First-principles data

At the r2SCAN level, NiCu2 (Pnma, #62) shows an energy above hull (E_hull) of 39 meV atom⁻¹, an energy of cohesion of 4.11 eV per atom, a Fermi-level density of states of 0.51 per eV per atom, a band value of the electronic specific heat coefficient of 3.60 mJ/(mol K²) and a D_calc of 9.32 g/cm³. At the PBEsol+DMFT level, Co3NiPt4 (I4/mmm, #139) shows an electronic heat capacity coefficient of 125.60 mJ/(mol K²). According to r2SCAN, Sr2Pd3GaSn4 (P-4m2, #115) has an energy above hull (E_hull) of 35 meV atom⁻¹, an energy of cohesion of 3.85 eV per atom, a Fermi-level density of states of 0.39 per eV per atom, a band value of the electronic specific heat coefficient of 9.2 mJ/(mol K²), a D_calc of 7.33 g/cm³ and a formation energy per atom including spin-orbit coupling of -0.666 eV per atom. According to PBEsol+DMFT, InTi4NiSe8 (F-43m, #216) (on the lattice of InCr4NiSe8) has an electronic heat capacity coefficient of 50.92 mJ/(mol K²). At the r2SCAN level, Sr2PdAuGa4 (Amm2, #38) shows an energy above hull (E_hull) of 64 meV atom⁻¹, an energy of cohesion of 3.43 eV per atom, a Fermi-level density of states of 0.39 per eV per atom, a band value of the electronic specific heat coefficient of 7.44 mJ/(mol K²), a D_calc of 7.10 g/cm³ and a formation energy per atom including spin-orbit coupling of -0.628 eV per atom. At the r2SCAN level, Mg3RhPt2 (P4/mmm, #123) shows an energy above hull (E_hull) of 25 meV atom⁻¹, an energy of cohesion of 4.43 eV per atom, a Fermi-level density of states of 0.26 per eV per atom, a band value of the electronic specific heat coefficient of 3.72 mJ/(mol K²), a D_calc of 10.36 g/cm³ and a formation energy per atom including spin-orbit coupling of -0.746 eV per atom. At the r2SCAN level, Cd2OSe (Cmc2_1, #36) shows an energy above hull (E_hull) of 109 meV atom⁻¹, an energy of cohesion of 2.78 eV per atom, a Fermi-level density of states of 0.007 per eV per atom, a band value of the electronic specific heat coefficient of 0.068 mJ/(mol K²) and a D_calc of 6.53 g/cm³. At the r2SCAN level, LaCoNi2Ga4 (R-3m, #166) shows an energy above hull (E_hull) of 66 meV atom⁻¹, an energy of cohesion of 4.12 eV per atom, a Fermi-level density of states of 0.48 per eV per atom, a band value of the electronic specific heat coefficient of 8.96 mJ/(mol K²) and a D_calc of 7.69 g/cm³. According to r²SCAN, harmonic, Na3In2Hf4N8F (P-3m1, #164) has an upper-to-lower edge frequency ratio of the lowest phonon band gap (r2SCAN, 1 if no gap) of 1, a DFT-r2SCAN zero point energy of 58.4 meV atom⁻¹ and an entropy of lattice vibrations at 298 K at the r2SCAN level of 396 J/(mol K). At the PBEsol+DMFT level, Nb2Ir2In (P4/mbm, #127) shows an electronic heat capacity coefficient of 6.705 mJ/(mol K²). In the lab, LiNi0.8Co0.2O2 (alloy, α-NaFeO2 type, R-3m) shows a density of 4.8 g/cm³ (dense PLD film grown above 400 °C). At the r²SCAN+U level, Li5Ni4CoO10 (C2/m) shows an energy above hull (E_hull) of 24 meV atom⁻¹, a Fermi-level density of states of 0.28 per eV per atom, a band value of the electronic specific heat coefficient of 13.4 mJ/(mol K²) and a D_calc of 4.89 g/cm³. According to r2SCAN, VNi5Zn2 (I4/mmm, #139) has an energy above hull (E_hull) of 4 meV atom⁻¹, an energy of cohesion of 4.09 eV per atom, a Fermi-level density of states of 0.49 per eV per atom, a band value of the electronic specific heat coefficient of 9.20 mJ/(mol K²) and a D_calc of 8.79 g/cm³. According to r²SCAN+rVV10, La4IrNSe2 (P2/m, #10) has an energy above hull (E_hull) of 72 meV atom⁻¹, an energy of cohesion of 6.00 eV per atom, a Fermi-level density of states of 0.53 per eV per atom, a band value of the electronic specific heat coefficient of 10.00 mJ/(mol K²), a D_calc of 7.49 g/cm³ and a formation energy per atom including spin-orbit coupling of -1.646 eV per atom. According to r2SCAN, Zr5Al (Cmmm) has an energy above hull (E_hull) of 37 meV atom⁻¹, an energy of cohesion of 5.51 eV per atom, a Fermi-level density of states of 1.12 per eV per atom, a band value of the electronic specific heat coefficient of 15.90 mJ/(mol K²) and a D_calc of 6.12 g/cm³. According to r2SCAN, Ti4Nb4Al (Fmmm, #69) has an energy above hull (E_hull) of 84 meV atom⁻¹, an energy of cohesion of 5.39 eV per atom, a Fermi-level density of states of 1.00 per eV per atom, a band value of the electronic specific heat coefficient of 21.24 mJ/(mol K²) and a D_calc of 6.19 g/cm³. According to r²SCAN+rVV10, Ag6ReCl12 (R-3, #148) has an energy above hull (E_hull) of 11 meV atom⁻¹, an energy of cohesion of 2.97 eV per atom, a Fermi-level density of states of 0.42 per eV per atom, a band value of the electronic specific heat coefficient of 18.6 mJ/(mol K²), a D_calc of 4.80 g/cm³ and a formation energy per atom including spin-orbit coupling of -0.718 eV per atom. At the r2SCAN level, Sr2TmReO6 (Fm-3m, #225) shows an energy above hull (E_hull) of 35 meV atom⁻¹, a Fermi-level density of states of 0.33 per eV per atom, a band value of the electronic specific heat coefficient of 7.7 mJ/(mol K²), a D_calc of 7.55 g/cm³ and a net magnetisation without the 4f contribution of 2 μB per formula unit. According to r²SCAN+U, AlCrO4 (Cmmm) has an energy above hull (E_hull) of 105 meV atom⁻¹, a Fermi-level density of states of 0.19 per eV per atom, a band value of the electronic specific heat coefficient of 2.64 mJ/(mol K²) and a D_calc of 4.36 g/cm³. According to PBEsol+DMFT, TiHf2V (F-43m, #216) has an electronic heat capacity coefficient of 40.16 mJ/(mol K²). At the r2SCAN level, Mg2Ir2PdZn5 (P4/mbm, #127) shows an energy above hull (E_hull) of 85 meV atom⁻¹, an energy of cohesion of 3.24 eV per atom, a Fermi-level density of states of 0.39 per eV per atom, a band value of the electronic specific heat coefficient of 9.3 mJ/(mol K²), a D_calc of 9.19 g/cm³ and a formation energy per atom including spin-orbit coupling of -0.319 eV per atom. At the r²SCAN+U level, CaNi2Fe(PO4)3 (Imma, #74) shows a constant-volume heat capacity (Cv, 50 K) of 36 J/(mol K), a constant-volume heat capacity (Cv, 100 K) of 122 J/(mol K), a constant-volume heat capacity (Cv, 200 K) of 243 J/(mol K), a constant-volume heat capacity (Cv, 298 K) of 315 J/(mol K), a constant-volume heat capacity (Cv, 600 K) of 414 J/(mol K) and a constant-volume heat capacity (Cv, 1000 K) of 448 J/(mol K). According to r2SCAN, Y2RhIrIn4 (Amm2, #38) has an energy above hull (E_hull) of 2 meV atom⁻¹, an energy of cohesion of 4.50 eV per atom, a Fermi-level density of states of 0.55 per eV per atom, a band value of the electronic specific heat coefficient of 10.40 mJ/(mol K²), a D_calc of 8.90 g/cm³ and a formation energy per atom including spin-orbit coupling of -0.698 eV per atom. At the PBEsol+DMFT level, RuIr4Si5 (Cmmm, #65) (on the lattice of RuCo4Si5) shows an electronic heat capacity coefficient of 13.64 mJ/(mol K²). According to PBEsol, PtPdCu2 (Fm-3m, #225) has a lowest zone-center optical phonon frequency (negative if imaginary) of 138.4 cm-1, an orientation-averaged linear thermal expansion coefficient αL(300 K) of 11.38 ppm/K, a Gruneisen gamma at room temperature of 2.287, a heat capacity at room temperature under constant pressure of 99.20 J/(mol K) and a S at 298.15 K of 144.20 J/(mol K). At the r2SCAN level, Cu2CdSiSe2S2 (Fmm2, #42) shows a constant-volume heat capacity (Cv, 50 K) of 62.4 J/(mol K), a constant-volume heat capacity (Cv, 100 K) of 116.8 J/(mol K), a constant-volume heat capacity (Cv, 200 K) of 164.8 J/(mol K), a constant-volume heat capacity (Cv, 298 K) of 181.6 J/(mol K), a constant-volume heat capacity (Cv, 600 K) of 194.4 J/(mol K) and a constant-volume heat capacity (Cv, 1000 K) of 197.6 J/(mol K). At the r2SCAN level, Sr3P4O13 (P-1, #2) shows a constant-volume heat capacity (Cv, 50 K) of 68 J/(mol K), a constant-volume heat capacity (Cv, 100 K) of 156 J/(mol K), a constant-volume heat capacity (Cv, 200 K) of 264 J/(mol K), a constant-volume heat capacity (Cv, 298 K) of 332 J/(mol K), a constant-volume heat capacity (Cv, 600 K) of 430 J/(mol K) and a constant-volume heat capacity (Cv, 1000 K) of 470 J/(mol K). In experiments on PrRh2Si2 (I4/mmm), the Sommerfeld coefficient is 18 mJ/(mol K²) (roughly, in the antiferromagnetic state, by relaxation calorimetry, on a single crystal). At the r2SCAN level, PrRh2Si2 (I4/mmm) shows an energy above hull (E_hull) of 0.0 meV atom⁻¹, a Fermi-level density of states of 0.51 per eV per atom, a band value of the electronic specific heat coefficient of 6.05 mJ/(mol K²) and a D_calc of 7.79 g/cm³. According to r2SCAN, BaCaPd2Ga2 (P-3m1, #164) has an energy above hull (E_hull) of 55 meV atom⁻¹, an energy of cohesion of 3.68 eV per atom, a Fermi-level density of states of 0.49 per eV per atom, a band value of the electronic specific heat coefficient of 6.90 mJ/(mol K²) and a D_calc of 6.17 g/cm³. At the r2SCAN level, CaPtO3 (Pnma, #62) shows a 50 K vibrational entropy of 5.0 J/(mol K), a 100 K vibrational entropy of 23.0 J/(mol K), a 200 K vibrational entropy of 63.0 J/(mol K), a 298 K vibrational entropy of 98.0 J/(mol K), a 600 K vibrational entropy of 173.5 J/(mol K) and a 1000 K vibrational entropy of 234.5 J/(mol K). At the r2SCAN level, Sc2SbSe (P4/mmm, #123) shows a lowest zone-center optical phonon frequency (negative if imaginary) of 72.66 cm-1, an orientation-averaged linear thermal expansion coefficient αL(300 K) of 14.09 ppm/K, an in-plane (⊥ c) coefficient of linear thermal expansion at room temperature of 14.20 ppm/K, a linear thermal expansion coefficient parallel to the c axis at room temperature of 13.85 ppm/K, a Gruneisen gamma at room temperature of 1.872 and a heat capacity at room temperature under constant pressure of 98.56 J/(mol K). According to r2SCAN, Ho3Os4Ge13 (Pm-3n, #223) (remark: 4f levels left out) has an energy above hull (E_hull) of 31 meV atom⁻¹, a Fermi-level density of states of 0.33 per eV per atom, a band value of the electronic specific heat coefficient of 15.4 mJ/(mol K²), a D_calc of 10.01 g/cm³ and a formation energy per atom including spin-orbit coupling of -0.329 eV per atom. At the r2SCAN level, SrCa2Pd6PtB2 (R-3m, #166) shows an energy above hull (E_hull) of 53 meV atom⁻¹, an energy of cohesion of 4.72 eV per atom, a Fermi-level density of states of 0.21 per eV per atom, a band value of the electronic specific heat coefficient of 6.1 mJ/(mol K²), a D_calc of 8.40 g/cm³ and a formation energy per atom including spin-orbit coupling of -0.655 eV per atom.